formula	space group	system	functional	remark	result	measured
ScRhPtAl	F-43m	-	r2SCAN	-	interband contribution to ε2 at 0.5 eV 8.9; interband contribution to ε2 at 0.75 eV 7.4; interband contribution to ε2 at 1 eV 14; interband contribution to ε2 at 1.25 eV 24; interband contribution to ε2 at 1.5 eV 17; interband contribution to ε2 at 2 eV 8.9	-
Ga4Se3	Pnnm	-	HSE06	-	calculated Eg^dir 0.82 eV; calculated SOC-corrected band gap 0.80 eV	-
YCo6As4	P-6m2	-	r2SCAN	-	4d-projected local density of states at the Fermi level per eV per yttrium atom 0.20; 3d-projected local density of states at the Fermi level per eV per cobalt atom 0.55; 4s-projected local density of states at the Fermi level per eV per arsenic atom 0.016; 4p-projected local density of states at the Fermi level per eV per arsenic atom 0.19	-
zinc-blende GaN	F-43m	at 4 GPa	r2SCAN	-	average volume per atom 11 A^3/atom	GaN (P63mc) at ambient pressure: volume = 11.52 Å³/atom (diffraction)
NaCoO2	Pna21	-	r²SCAN+U	-	density ρ 3.76 g/cm^3; formation energy with respect to competing phases 128 meV per atom	-
PtMoTe4	P-1	-	r²SCAN+rVV10	-	calculated band-gap energy 0.0 eV	-
KLiSO4	Pna2_1	-	HSE06	-	calculated Eg^dir 7.35 eV; calculated SOC-corrected band gap 7.35 eV	-
MgH2(110) [P4_2/mnm]/MoSe2(0001) [P6_3/mmc] interface	-	-	r²SCAN+rVV10 with HSE06 band edges	-	valence band offset of MgH2 with respect to MoSe2 -1.91 eV; conduction band offset of MgH2 with respect to MoSe2 1.57 eV	-
La2BiInO7	Imma	-	r2SCAN	-	average vibrational frequency of the lanthanum atoms 131 1/cm; average vibrational frequency of the bismuth atoms 161 1/cm; average vibrational frequency of the indium atoms 169 1/cm; average vibrational frequency of the oxygen atoms 379 1/cm	-
Ni3PdCd8	Pm-3m	-	MACE-MPA-0 (machine-learned potential)	-	lowest optical phonon frequency at Γ (imaginary shown as negative) 65.49 1/cm	-
ScVMo	Imma	-	r2SCAN	-	density ρ 5.98 g/cm^3; formation energy with respect to competing phases 143 meV per atom; E_coh per atom 4.72 eV per atom; density of states at the Fermi level 1.02 per eV per atom	-
Ba2AuBi5	I4mm	-	r²SCAN+rVV10	-	electronic density of states at the Fermi level N(EF) 0.54 per eV per atom	-
TiPbC2	P3m1	-	rev-vdW-DF2	-	formation enthalpy 0.6 eV per atom	-
ordered MoSe1.5S0.5	P3m1	-	GW (G0W0 from r²SCAN)	-	calculated Eg^dir 1.44 eV; quasi-particle pole strength at the valence band top 0.74; quasi-particle pole strength at the conduction band bottom 0.73; calculated SOC-corrected band gap 1.16 eV; calculated lowest direct energy gap with spin–orbit effects 1.34 eV	-
Pca21 ZrO2(100) on Fd-3m Gd2Ti2O7(100)	-	-	r²SCAN+rVV10 with HSE06 band edges	4f levels left out	valence band offset of ZrO2 with respect to Gd2Ti2O7 0.92 eV; conduction band offset of ZrO2 with respect to Gd2Ti2O7 1.93 eV	-
Al2Se3	P3m1	600 K	r²SCAN+rVV10	-	cubic anharmonicity of the forces at classical thermal amplitudes as a percentage of the harmonic term 24; percentage of the inverse lifetime of heat-carrying phonons due to four-phonon collisions 12; coherences' conductivity κC as a percentage of total lattice thermal conductivity 5	-
pyrite-type SiAs2	-	free holes	HSE06 + SOC	-	(PF/τ)_max (300 K) 0.76 ×10¹⁰ W/(m K² s); (PF/τ)_max (600 K) 2.2 ×10¹⁰ W/(m K² s); (PF/τ)_max (900 K) 3.2 ×10¹⁰ W/(m K² s)	-
YbCdPb	P-62m	-	r2SCAN	without LO-TO splitting	highest phonon wavenumber at q = 0 (without LO–TO splitting) 122 1/cm	-
AgPbF6	P-1	-	optB88-vdW	-	N(E) within ~0.2 eV of EF 0.498 states/eV per atom	-
LaRhAgGa2	P4/nmm	-	r2SCAN	-	NN Rh–Ga separation 2.48 angstrom; NN Ag–Ga separation 2.61 angstrom; NN La–Rh separation 3.29 angstrom	-
chalcocyanite (CuSO4)	-	-	r2SCAN	-	total magnetic moment per atom 0.0 μB per atom	-
Ba3Al2MoO8	P-3m1	-	r²SCAN+U	-	effective mass of electrons 5.00 m₀	-
NbMn4Rh	F-43m	-	r2SCAN	-	modulus of the manganese nuclear quadrupole coupling e²Qq/h 11.5 MHz; highest NQR transition frequency for Mn 3.31 MHz; electric field gradient Vzz at Rh 0.40 ×10²¹ V/m²; Rh quadrupolar asymmetry parameter ηQ 0.00	-
NbO2	P2_1/c	-	r2SCAN	-	energy above the ground-state hull 0.0 meV per atom; E_coh per atom 6.83 eV per atom; density ρ 5.90 g/cm^3	NbO2 (tetragonal, I41/a): cohesive energy = 6.9272 eV per atom (0 K), density = 5.9 g/cm³ (theoretical density)
ZrNbN2	P-6	-	SCAN+rVV10	doubtful: it includes the strain energy of another functional's geometry	formation enthalpy -1.6 eV per atom	-
Sc2WH6	Fm-3m	-	r2SCAN	-	average volume per atom 9 A^3/atom	-
Ba2SbO6	Fm-3m	-	PBEsol	-	lowest optical phonon frequency at Γ (imaginary shown as negative) 77.72 1/cm	-
Lu2O3	Ia-3	-	r2SCAN	-	ratio of bulk to shear moduli (K/G) 2.18; longitudinal elastic wave velocity (vl) 5.26 km s⁻¹; transverse sound velocity 2.80 km s⁻¹; average sound velocity 3.13 km s⁻¹; T_Debye 388 K; minimum lattice thermal conductivity 1.0 W/mK	longitudinal speed of sound = 5.073 km/s (Mn2O3 type, polycrystal, 293 K, 96% dense, resonance), transverse speed of sound = 2.772 km/s (Mn2O3 type, polycrystal, 293 K, 96% dense, resonance), Debye temperature = 376.1 K (Mn2O3 type, polycrystal, 293 K, from elastic constants, 96% dense)
Ta5RhIr4	P4/mmm	-	r2SCAN	-	plasma frequency 7.11 eV; Fermi velocity vF (rms) 6.69 ×10⁵ m/s; ρ·λ 6.90 ×10⁻¹⁶ Ω m²; min. plasma freq. 6.37 eV; Drude plasma energy (maximum over directions) 7.46 eV; resistivity–mean free path product along the best axis 6.12 ×10⁻¹⁶ Ω m²	-
PdPtNi2Ge2	P21/m	2 + 2 superlattice	r2SCAN	-	formation enthalpy -0.4 eV per atom	-
HfZr2S6	P-3m1	-	r2SCAN	-	formation enthalpy -1.5 eV per atom	-
orthorhombic Cu2GeSe3	-	300 K	r2SCAN	-	median mean free path (MFP) of heat-conducting phonons 110 nm; median velocity of the phonons responsible for heat conduction 2.2 km s⁻¹; median τ of heat-carrying phonons 41 ps	-